Simulation summary

GGA-PBEsol gives Ca3CuNi2N3 (Cccm) a B0 of 111 GPa.
r²SCAN predicts that silver(I) fluoride (#59) has a heat of formation of -1.15 eV per atom. Experiment gives AgF (Fm-3m) a formation enthalpy of -205 kJ/mol (at 298 K, from a thermochemical table).
r²SCAN with HSE06 band edges predicts that a Zn antisite on the Ge site in kesterite Ag2ZnGeS4 (#82) has a number of singly occupied orbitals in the -1 charge state of 1 and a number of singly occupied orbitals in the -2 charge state of 0.00.
r²SCAN predicts that thorium tantalum nitride (ThTaN3) (#221) has a conduction-band density-of-states effective mass of 1.0 m₀, an effective density of states in the conduction band at 300 K of 2.6e+19 per cm³, a CB1–CB2 separation of 0.00 eV, a hole eff. mass of 0.30 m₀, a mdh* of 0.56 m₀ and a VB effective density of states at 300 K of 1.1e+19 per cm³.
r²SCAN gives potassium silver antimonide (K2AgSb) (#63) (uniaxial strain ε = -0.75% along [100]) a minimum optical phonon frequency ω_min at the Γ point (imaginary modes negative) of 55.77 cm^-1, a mean electronic dielectric constant ε∞ of 6.492 and a directionally averaged long-wavelength refractive index of 2.548.
HSE06+D3 predicts that Be4 Po1 Te3 (#31) has a cell volume per atom of 21.8 Å³/atom.
r²SCAN with HSE06 band edges predicts that a N-on-Se substitution in Bi1 Cu2 La1 O2 Se2 (#99) (under growth conditions most conducive to the defect, on the 1a site at (0, 0, 0.48)) has a formation energy E_f of the defect with charge -1 for a Fermi level at the top of the valence band of 4.03 eV.
HSE06+SOC gives holes in mercury cadmium sulfide (Hg3CdS4) (#121) a max. power factor/τ (T = 300 K) of 14 ×10¹⁰ W/(m K² s), a max. power factor/τ (T = 600 K) of 38 ×10¹⁰ W/(m K² s) and a max. power factor/τ (T = 900 K) of 68 ×10¹⁰ W/(m K² s).